First-principles data

Task: estimate the GGA-PBEsol result for La₆As₂Se₃S (C2).
Answer: lowest optical phonon at the zone centre (negative if imaginary) 78.54 cm⁻¹

Q: What does r2SCAN+rVV10 give for arsenopyrite-type CoSb₂ (NSP calculation)?
A: The volume is 20 Å³/atom.

Task: estimate the TM result for ilmenite-type CaPbO3 (R-3).
Answer: volume 15 Å³/atom

Task: estimate the r²SCAN result for YPt2Cu3 (Imm2).
Answer: mean Bader charge (Y) 1.81 e, mean Bader charge (Pt) -0.98 e and mean Bader charge (Cu) 0.05 e

Task: estimate the r²SCAN result for NiPd₅Cu₂ (Pbam).
Answer: states at the Fermi level 0.65 per eV per atom

Q: What does r2SCAN+U+rVV10 shifted to the HSE06 gap give for Tl2CuVCl6 (P-3m1)?
A: The refractive index at 589 nm (across c) is 1.81 and the refractive index at 589 nm (along c) is 2.45.

Task: estimate the HSE result for PdAu₂Zn₂ (R3̄m) (at p = 6 GPa).
Answer: volume 15 Å³/atom

Task: estimate the r²SCAN result for CaAmV₂O₈ (I4̄m2).
Answer: magnetisation 0.36 T

Task: estimate the r²SCAN result for Ag₆Au₅Bi (Cmmm).
Answer: states at the Fermi level 0.28 per eV per atom

Q: What does r2SCAN+rVV10 with HSE06 band edges give for an O-for-P substitution (O_{P}) in ordered InAs₀.₂₅P₀.₇₅ (P4̄3m)?
A: The unpaired electrons (charge +1) is 0.00, the unpaired electrons (charge 0) is 1 and the unpaired electrons (charge -1) is 0.00.

Q: What does r²SCAN give for La₂NiSi (R3m)?
A: The net moment is 0.0 μB/atom.

Q: What does r²SCAN give for Cu₂CdGeSe₂S₂ (C2)?
A: The elastic constant (C11) is 104 GPa, the elastic constant (C12) is 59.5 GPa, the elastic constant (C13) is 44.7 GPa, the elastic constant (C22) is 95.0 GPa, the elastic constant (C23) is 61.1 GPa and the elastic constant (C33) is 106 GPa.

Task: estimate the r²SCAN result for HfTaSn (I4/mmm).
Answer: electrons per atom (filled shells, Sn 5p) 3.0 and band centre from the Fermi level (filled shells, Sn 5p) -3.15 eV

Task: estimate the r²SCAN result for SrNi₅Si₃ (Cmcm).
Answer: reflectance (450 nm) 50 %, reflectance (550 nm) 56 %, reflectance (633 nm) 59 % and reflectance (650 nm) 59 %

Experiment gives GaP (F-43m) a formation enthalpy of -100 kJ/mol (298 K, thermochemical tables).
Q: What does BEEF-vdW give for GaP?
A: The energy of formation is -0.4 eV/atom.

Task: estimate the r²SCAN result for AgZnAlF₆ (P3̄1c) (T = 300 K).
Answer: frequency below which heat is carried in 100 nm grains (50%) 53 cm-1 and frequency below which heat is carried in 100 nm grains (90%) 220 cm-1

Task: estimate the r2SCAN+rVV10 result for the Pnma Ca₃AsN(100)/Fm3̄m KI(110) interface.
Answer: work of separation 0.62 J/m², shortest distance across 3.31 Å and interface dipole 0.48 eV

Task: estimate the r²SCAN result for UO₂(SeO₄) (P2₁/c).
Answer: electron density of states mass 23 m_e, effective density of conduction states at 300 K 2.9e+21 per cm³, distance to the next conduction band 0.00 eV, hole mass 6.7 m_e, hole density of states mass 8.6 m_e and effective density of valence states at 300 K 6.3e+20 per cm³

Task: estimate the r²SCAN result for Zn2SnGeP4 (I-4) (remark: signs depend on the cell's orientation).
Answer: piezoelectric strain coefficient (d14) 0.4 pC/N, piezoelectric strain coefficient (d15) -0.2 pC/N, piezoelectric strain coefficient (d31) -0.3 pC/N and piezoelectric strain coefficient (d36) 0.8 pC/N

Q: What does DD-RSH-CAM give for a N-for-O substitution (N_{O}) in NaCaSiO₃(OH) (P2₁) (Wyck. 2a, frac. coords. 0.29 0.69 0.29) (remark: further charges may be stable)?
A: The transition level above valence band (+2/+1) is 2.80 eV, the transition level below conduction band (+2/+1) is 5.97 eV, the transition level above valence band (+1/0) is 3.90 eV and the transition level below conduction band (+1/0) is 4.87 eV.

Q: What does r2SCAN+U and HSE06 give for V₂MoSiO₆ (P1)?
A: The largest longitudinal e is 0.85 C/m², the largest longitudinal d is 5.4 pC/N, the largest shear d is 9.6 pC/N, the size of hydrostatic d is 1.3 pC/N, the largest longitudinal g is 46.7 mV m/N and the largest thickness coupling k2 is 1.8 %.

Task: estimate the r2SCAN+rVV10 result for PdGa₂Br₆Cl₂ (C2/m).
Answer: nearest neighbours (Ga–Cl) 2.13 Å, nearest neighbours (Ga–Br) 2.29 Å and nearest neighbours (Pd–Br) 2.46 Å

Task: estimate the r²SCAN result for Cs₂IF₇ (C2/c).
Answer: distance to the next valence band 0.00 eV

Q: What does r²SCAN give for BaCu(TeO₃)₂ (C2/c) (T = 600 K)?
A: The lattice thermal conductivity is 1.1 W/(m K), the isotopically pure lattice thermal conductivity is 1.1 W/(m K), the lattice thermal conductivity in 100 nm grains is 0.97 W/(m K), the lattice thermal diffusivity is 0.49 mm²/s, the isochoric heat capacity is 2.17 MJ/(m³ K) and the heat capacity weighted anharmonic linewidth percent of frequency is 7.0.